tetragonal Ba3 Ni2 O12 Tc2 [P-4m2] was studied in r2SCAN+U, where its computed band gap Eg equals 1.36 eV.
AlBAs2 [R3m] (-2.25% biaxial strain in the (0001) plane) was studied in r²SCAN, where its computed band gap Eg equals 0.36 eV.
layered LiRhO2 [R-3m] was studied in GLLB-SC, where its computed band gap Eg equals 2.76 eV.
NaNbB4 [Immm] was studied in GGA-PBE, where its computed band gap Eg equals 0.00 eV.
Within r2SCAN+rVV10, cubic Ge1 Os1 [P2_13] (+1.6% biaxial strain in the (111) plane, other dimensions held) is found to have a computed band gap Eg of 0.41 eV.
Within HSE06@PBE, GaP [F-43m] (on the lattice of GaAs) is found to have a computed band gap Eg of 1.66 eV. When GaP (F-43m) is measured, the band gap is 2.24 eV (p-type).
orthorhombic O3 U1 [C222_1] (no spin) was studied in r²SCAN, where its computed band gap Eg equals 1.90 eV. As measured, O3 U1 (phase not stated) has a band gap of 2.3 eV.
Within DD-RSH-CAM with spin-orbit coupling, monoclinic Br1 F1 Ge1 [P2_1/c] is found to have a computed band gap Eg of 5.19 eV.
triclinic Ba2 Cr1 N3 [P-1] was studied in r2SCAN+rVV10, where its computed band gap Eg equals 0.72 eV.
triclinic Fe1 O4 P1 [P-1] was studied in r2SCAN+U, where its computed band gap Eg equals 2.96 eV.
monoclinic Cs1 Ga1 Te2 [C2/c] was studied in HSE, where its computed band gap Eg equals 2.13 eV.
rhombohedral Ba3 Hf1 Sb2 Se3 Sr1 [R3m] was studied in HSE, where its computed band gap Eg equals 0.16 eV.
Within GGA-PBE, orthorhombic SmCrO3 (remark: 4f levels left out) is found to have a computed band gap Eg of 1.49 eV.
hexagonal C2 Sc1 [P6/mmm] was studied in GGA-PBE, where its computed band gap Eg equals 0.00 eV.
Within HSE, monoclinic F1 Hf2 O5 Y1 [Pc] is found to have a computed band gap Eg of 5.69 eV.
orthorhombic O6 Se2 Tc1 [Imm2] was studied in r2SCAN+rVV10, where its computed band gap Eg equals 0.94 eV.
FeO2 [P42/mnm] was studied in HSE, where its computed band gap Eg equals 2.12 eV.
Within HSE, cubic Na2S is found to have a computed band gap Eg of 3.53 eV.
tetragonal Cs1 O4 Pt2 [I4_1/a] was studied in GGA-PBEsol, where its computed band gap Eg equals 0.00 eV.
Within HSE06@PBE, rhombohedral N3 Na1 [R-3m] is found to have a computed band gap Eg of 5.29 eV.
tetragonal Cl4 Na2 Pd1 [P4/m] was studied in r²SCAN, where its computed band gap Eg equals 1.31 eV.
rhombohedral In1 Na1 Se2 [R-3m] (at 2 GPa) was studied in GGA-PBE, where its computed band gap Eg equals 1.09 eV.
Within GW (G0W0 from PBE), zinc-blende InP [F-43m] (at 6 GPa) is found to have a computed band gap Eg of 1.76 eV. In the lab, InP (F-43m) at ambient pressure shows a band gap of 1.34 eV (298 K).
rhombohedral I6 Mn1 Th1 [R3] was studied in r2SCAN+rVV10, where its computed band gap Eg equals 2.69 eV.
Within r2SCAN+D4, triclinic (CH3N2S)(SCN) [P1] is found to have a computed band gap Eg of 2.97 eV.
ZrSn6F16 [C2/c] was studied in HSE, where its computed band gap Eg equals 5.00 eV.
Within LDA, In2AlN3 [I-4m2] (+1.2% uniaxial strain along [001]) is found to have a computed band gap Eg of 0.45 eV.
Co3O4 [Fd-3m] was studied in r²SCAN, where its computed band gap Eg equals 1.28 eV.
Within HSE, trigonal Cu1 Te2 Y1 [P3m1] is found to have a computed band gap Eg of 1.28 eV. In experiments on Cu1 Te2 Y1 (low-temperature trigonal, P-3m1), the band gap is 0.6 eV (ceramic).
Within r²SCAN, orthorhombic ordered YMg0.5Cd0.5Sn [Immm] (no spin) is found to have a computed band gap Eg of 0.00 eV.
Within HSE, triclinic B1 Ga1 Li1 O3 [P-1] is found to have a computed band gap Eg of 5.31 eV.
tetragonal Ag2 Ca1 Si2 [I4/mmm] was studied in GGA-PBE, where its computed band gap Eg equals 0.00 eV.